Simulation summary

r²SCAN run on delta-YH2 [Fm-3m] finished: plasma frequency = 4.7 eV, rms Fermi velocity √⟨v_F²⟩ = 0.69 ×10⁶ m/s, electron–phonon coupling-weighted log-average phonon energy ħω_log = 30 meV, α²F(ω)/ω-weighted RMS phonon energy = 64 meV, λ⟨(ħω)²⟩ = 1200 meV², phonon energy at which the cumulative electron-phonon coupling λ(ω) reaches half its total = 20 meV [experiment: YH2 (Fm-3m): plasma energy = 4.45 eV (film, ellipsometry)]
r²SCAN run on TiRhSi [Pnma] finished: plasma energy ħω_p along a = 2.3 eV, ω_p (E ∥ b) = 2.8 eV, ħω_p,c = 3.1 eV
GGA-PBEsol run on Fe6CoGe [P4/mmm] finished: plasma frequency of the majority-spin carriers = 3.6 eV, majority-spin electronic density of states N_↑(E_F) = 0.30 per eV per atom, majority-spin electron–phonon coupling constant λ = 0.16, electron–phonon transport coupling constant λ_tr for majority-spin carriers = 0.16, Drude plasma energy ħω_p in the minority-spin channel = 2.3 eV, Fermi-level DOS of minority-spin electrons = 0.69 per eV per atom
r²SCAN run on YCuAl [P-62m] finished: plasma frequency = 3.9 eV, rms Fermi velocity √⟨v_F²⟩ = 0.42 ×10⁶ m/s, density of states at the Fermi level for both spins = 0.62 per eV per atom, electron-phonon coupling strength = 0.42, electron–phonon transport coupling constant λ_tr = 0.44, phonon energy ħω where cumulative λ_tr(ω) reaches λ_tr/2 = 16 meV
r²SCAN run on ScNi4Cd [F-43m] finished: plasma frequency = 3.8 eV, rms Fermi velocity √⟨v_F²⟩ = 0.35 ×10⁶ m/s, density of states at the Fermi level for both spins = 0.59 per eV per atom, electron-phonon coupling strength = 0.14, electron–phonon transport coupling constant λ_tr = 0.16, phonon energy ħω where cumulative λ_tr(ω) reaches λ_tr/2 = 19 meV
r²SCAN run on MgZn2-type ScRe2 finished: plasma frequency = 4.3 eV, rms Fermi velocity √⟨v_F²⟩ = 0.43 ×10⁶ m/s, electron–phonon coupling-weighted log-average phonon energy ħω_log = 17 meV, α²F(ω)/ω-weighted RMS phonon energy = 18 meV, λ⟨(ħω)²⟩ = 210 meV², phonon energy at which the cumulative electron-phonon coupling λ(ω) reaches half its total = 17 meV
r²SCAN run on CoGa3 [P42/mnm] finished: plasma energy ħω_p along a = 2.5 eV, ħω_p,c = 2.6 eV
r²SCAN run on MgZn2-type CsNa2 finished: plasma energy ħω_p along a = 2.8 eV, ħω_p,c = 2.7 eV
r²SCAN run on Sc2Ga2Te [R-3m] finished: plasma energy ħω_p along a = 2.4 eV, ħω_p,c = 2.4 eV
r²SCAN run on SrPdAs [P6_3/mmc] finished: plasma frequency = 4.7 eV, rms Fermi velocity √⟨v_F²⟩ = 0.57 ×10⁶ m/s, electron–phonon coupling-weighted log-average phonon energy ħω_log = 11 meV, α²F(ω)/ω-weighted RMS phonon energy = 13 meV, λ⟨(ħω)²⟩ = 87 meV², phonon energy at which the cumulative electron-phonon coupling λ(ω) reaches half its total = 10 meV
r²SCAN run on ordered Mg0.75Zn0.25Zr3 [P4/mmm] finished: plasma frequency = 2.3 eV, rms Fermi velocity √⟨v_F²⟩ = 0.24 ×10⁶ m/s, electron–phonon coupling-weighted log-average phonon energy ħω_log = 14 meV, α²F(ω)/ω-weighted RMS phonon energy = 16 meV, λ⟨(ħω)²⟩ = 140 meV², phonon energy at which the cumulative electron-phonon coupling λ(ω) reaches half its total = 14 meV
r²SCAN run on LaCo2B2 [I4/mmm] finished: plasma energy ħω_p along a = 3.6 eV, ħω_p,c = 4.2 eV
PBEsol+SOC run on MgPtZn2 [I4/mmm] finished: plasma frequency = 6.4 eV, rms Fermi velocity √⟨v_F²⟩ = 1.00 ×10⁶ m/s, density of states at the Fermi level for both spins = 0.23 per eV per atom, electron-phonon coupling strength = 0.27, electron–phonon transport coupling constant λ_tr = 0.28, phonon energy ħω where cumulative λ_tr(ω) reaches λ_tr/2 = 10 meV